DFT results

## intermetallic V₃Fe₃Sn₄ [C2/m]
DFT-r2SCAN results
volume: 17.1 Å³ per atom

## cubic TiN(100) on a hexagonal Pm(0001) substrate
r2SCAN+rVV10 results
work of separation: 2.07 J/m²
shortest distance across: 2.41 Å
contact potential: -0.48 eV

## C14H10F2N2O2 [P21/c]
r2SCAN+rVV10 results
field gradient Vzz (O): -14.5 ×10²¹ V/m²
field gradient's asymmetry (O): 0.42
quadrupole coupling size (O): 8.95 MHz
highest NQR line (O): 2.60 MHz
field gradient Vzz (N): -9.25 ×10²¹ V/m²
field gradient's asymmetry (N): 0.90

## Rb₃Zn₂PdF₉ (rubidium zinc palladium fluoride) [P3̄m1]
DFT-r2SCAN results
net moment: 0.00 μB per atom

## BaBiAsO6 [P312], on the lattice of SrBiAsO6
r2SCAN+D3(BJ) results
theoretical smallest direct gap: 2.450 eV

## CrOF [Cmcm]
DFT-HSE06 results
theoretical band gap: 4.09 eV

## CuV₂Se₄ (copper vanadium selenide) [Pm]
DFT-r2SCAN results
Curie temperature: 410 K
mean field temperature: 729 K
Curie Weiss temperature: 725 K
magnon bandwidth: 441 meV

## TiGeMoO6 [P-31c]
r2SCAN+U results
quadrupole coupling size (Ge): 3.03 MHz
highest NQR line (Ge): 0.504 MHz
field gradient Vzz (Mo): 15.2 ×10²¹ V/m²
field gradient's asymmetry (Mo): 0.01
quadrupole coupling size (Mo): 8.07 MHz
highest NQR line (Mo): 2.42 MHz

## FeGa₃O₆ (iron gallium oxide) [Ia3̄]
r2SCAN+U results
shear modulus: 89 GPa
Young's modulus: 234 GPa

## H₂Cd₂SO₆ [C2/c], Ga incorporated on the Cd sublattice (Ga_Cd), 1 of 8 replaced
TM results
remark: doubtful: it includes the strain energy of another functional's geometry
substitution energy: 0.61 eV

## intermetallic Ca₂CuIn₃ [Pmm2]
DFT-r2SCAN results
theoretical band gap: 0.00 eV

## rutile TiO₂, Mg at an interstitial site (Mgᵢ)
DD-RSH-CAM results
remark: further charges may be stable
emission width at 300 K (hole capture at charge +1): 0.71 eV

## chalcopyrite SnCdSb₂
r2SCAN+rVV10 results
net moment: 0.00 μB per atom

## BaSrCdAs₂ (barium strontium cadmium arsenide) [Cmc2₁]
r2SCAN with spin–orbit coupling results
valence split off energy: 0.23 eV
valence spin splitting: 0.00 meV
valence spin splitting coefficient α: 0.15 eV Å
conduction spin splitting: 0.00 meV

## TiLa₃O₄Cl₅ [Pnma], biaxially strained by -3% in the (100) plane
DFT-PBEsol results
mean electron mass: 2.13 electron masses

## HfS₂ (hafnium sulfide) [R3̄m], neutral Hf vacancy defect (Vac_Hf), Hf-rich conditions
r2SCAN+rVV10 results
change of net moment: 0.0 μB

## Au9In4 [P-43m]
DFT-r2SCAN results
volume: 18.9 Å³ per atom
experimental value: volume 18.34 Å³/atom (diffraction)

## SrPdCuSb₂ (strontium palladium copper antimonide) [P4/nmm]
DFT-r2SCAN results
resistivity times mean free path along worst axis: 36.0 ×10⁻¹⁶ Ω m²

## HfV₃O₆ (hafnium vanadium oxide) [R3̄]
DFT-HSE06 results
remark: doubtful: a missing or small moment may come from starting with too little spin, or none
theoretical smallest direct gap: 2.201 eV

## intermetallic CuAl₇ [P4/mmm]
DFT-PBEsol results
shear modulus (Hill average): 35.67 GPa
Young's modulus (Hill average): 94.71 GPa
elastic constant C11: 126.4 GPa
elastic constant C12: 88.68 GPa
elastic constant C13: 65.09 GPa
elastic constant C33: 134.5 GPa

## CoGa2O4 [Imma], at 300 K
r2SCAN+U results
lattice thermal conductivity within one 100 nm grain (a): 11 W/(m K)
lattice thermal conductivity within one 100 nm grain (b): 12 W/(m K)
lattice thermal conductivity within one 100 nm grain (c): 11 W/(m K)

## intermetallic WCoNi₂ [I4/mmm]
DFT-r2SCAN results
mean Fermi velocity: 2.719 10⁵ m/s
shear modulus (Hill average): 120.7 GPa
Young's modulus (Hill average): 317.1 GPa
elastic constant C11: 382.7 GPa
elastic constant C12: 261.1 GPa
elastic constant C13: 213.2 GPa

## AuV₃O₉ (gold vanadium oxide) [C2/c]
r2SCAN with spin–orbit coupling results
valence spin splitting: 0.00 meV
valence spin splitting coefficient α: 0.00 eV Å
conduction spin splitting: 0.00 meV
conduction spin splitting coefficient α: 0.00 eV Å

## Ca2RhO4 [Cmce]
r2SCAN+DMFT at 600 K results
magnetic ions' share of the states at the poorer edge of the gap by DMFT, taken as 0 if there is no gap or a wide band sets it: 0.00 %